First-principles data

triclinic MnGa2SeS3 [P1, triclinic] by r2SCAN and HSE06 -> frequency of the strongest IR mode 321 1/cm, integrated IR intensity (strongest peak) 544 km/mol, sum of IR intensities 2013 km/mol, wavenumber of the highest-lying longitudinal polar phonon 383 1/cm
Tl2UBr6 [P-1] by r2SCAN+rVV10 -> electron effective mass m_n* (density of states) 5.7 m₀, N_C (300 K) 3.5e+20 cm⁻³, energy of the next same-spin conduction band above the lowest conduction band 0.00 eV, exchange splitting between the conduction band minima of the two spin channels 0.87 eV, effective hole mass 9.0 m₀, density of states effective mass of holes 4.1 m₀
monoclinic intermetallic ZrNb4Mo [C2/m, monoclinic] by r2SCAN -> reflectance at a wavelength of 450 nm 56 %, reflectance at a wavelength of 550 nm 57 %, reflectance at a wavelength of 633 nm 61 %, reflectance at a wavelength of 650 nm 61 %
monoclinic Pa2TeCl8 [C2/m, monoclinic] by HSE06 -> calculated E_g 2.0 eV
(211)-oriented argyrodite Li6O(PO4)Br surface, top layer Br (out of O2PBr), then Li, O and 2 Li, from the bulk band edges by HSE06 -> VBM depth below vacuum 7.9 eV
monoclinic calcium iron fluoride CaFe2F10 [Pc, monoclinic] by r2SCAN+U -> elastic stiffness C46 3.9 GPa
tetragonal intermetallic MnFe2Rh [I-4m2, tetragonal] by r2SCAN -> (ρλ)_max (worst transport axis) 11.8 ×10⁻¹⁶ Ω m², spin polarization of the current 22 %
monoclinic yttrium zinc platinum oxide Y2ZnPtO6 [P21/c, monoclinic], positive charge carriers (holes) by HSE06 + spin-orbit coupling -> thermoelectric power at 300 K and a carrier density of 1e+18 cm⁻³ 608 uV/K, thermoelectric power at 300 K and a carrier density of 1e+19 cm⁻³ 411 uV/K, thermoelectric power at 300 K and a carrier density of 1e+20 cm⁻³ 226 uV/K, thermoelectric power at 300 K and a carrier density of 1e+21 cm⁻³ 84 uV/K
monoclinic intermetallic Ni8RhIr2 [C2/m, monoclinic] by r2SCAN -> principal component of the electric field gradient at the rhodium site -0.77 ×10²¹ V/m², η_Q(Rh) 0.11
tetragonal potassium cobalt oxide KCoO2 [I-42d, tetragonal] by r2SCAN+U -> average electron effective mass 2.20 m₀
tetragonal FrNa2SbS4 [I-42m, tetragonal] by r2SCAN+rVV10 -> m_h* (ab plane) 1.7 m₀, hole effective mass along the c axis 4.4 m₀
tetragonal sodium europium double molybdate [I-4, tetragonal] by r2SCAN -> electron effective mass m_n* (density of states) 20 m₀, N_C (300 K) 2.3e+21 cm⁻³, energy of the next same-spin conduction band above the lowest conduction band 3.04 eV, exchange splitting between the conduction band minima of the two spin channels 3.13 eV, effective hole mass 4.0 m₀, density of states effective mass of holes 3.6 m₀
hexagonal intermetallic ScZnAl [P63/mmc, hexagonal] by r2SCAN -> plasma energy 5.08 eV, root-mean-square Fermi velocity 5.64 ×10⁵ m/s, interconnect figure of merit ρλ 11.3 ×10⁻¹⁶ Ω m², ω_p,min 4.80 eV, maximum plasma energy ħω_p 5.61 eV, resistivity–mean free path product along the best axis 9.67 ×10⁻¹⁶ Ω m²
Cs2LaCuBr6 [P-3m1] by r2SCAN+rVV10 -> E above hull 56 meV per atom, cohesive energy 3.67 eV/atom, mass per unit volume 4.58 g/cm³
tetragonal AgGa2AsSe2 [I-4m2, tetragonal] by r2SCAN+rVV10 -> bulk modulus B 64 GPa
Ca7Ni4Sn13 [P4/m] by r2SCAN -> elastic stiffness C11 111 GPa, elastic stiffness C12 45.1 GPa, elastic stiffness C13 32.1 GPa, elastic stiffness C33 113 GPa, elastic stiffness C44 28.8 GPa, elastic stiffness C66 33.3 GPa
FeUO4 [Pca21] by r2SCAN+U -> bulk modulus B 128 GPa
tetragonal barium metatantalate [P4/mmm, tetragonal] by HSE06 -> volume per atom 14 Å³ per atom
KTaO3 [C2/c], (001) surface, 10.5 Å film by HSE06 -> VBM depth below vacuum 7.1 eV
monoclinic strontium platinum arsenide SrPt4As6 [C2/c, monoclinic], electron transport by HSE06 + spin-orbit coupling -> thermoelectric power at 900 K and a carrier density of 1e+18 cm⁻³ -115 uV/K, thermoelectric power at 900 K and a carrier density of 1e+19 cm⁻³ -285 uV/K, thermoelectric power at 900 K and a carrier density of 1e+20 cm⁻³ -177 uV/K, thermoelectric power at 900 K and a carrier density of 1e+21 cm⁻³ -54 uV/K
orthorhombic tantalum disilicide [Cmcm, orthorhombic] by HSE12s+SOC -> calculated E_g 0.0 eV [lab value: TaSi2 (P6422): band gap = 0 eV (a metal, no gap)]
triclinic lutetium hafnium oxide Lu4Hf3O12 [P-1, triclinic] by r2SCAN -> electron-phonon contribution to the band gap temperature coefficient at 300 K (fixed lattice) -0.95 meV/K, explicit (electron-phonon) part of the zero-point shift of E_g -641 meV, constant-volume vibrational band-gap renormalisation at 300 K -810 meV
monoclinic cesium potassium cadmium bromide CsKCdBr4 [P21/m, monoclinic] by r2SCAN+rVV10 -> b-axis hole effective mass 0.43 m₀, hole mass m_h at 11 degrees from [101] 14 m₀, hole mass m_h at 4 degrees from [10−1] 28 m₀
Mn2As [Pnma] by r2SCAN -> volume per atom 15 Å³ per atom [lab value: Mn2As (P4/nmm): volume = 14.86 Å³/atom (diffraction)]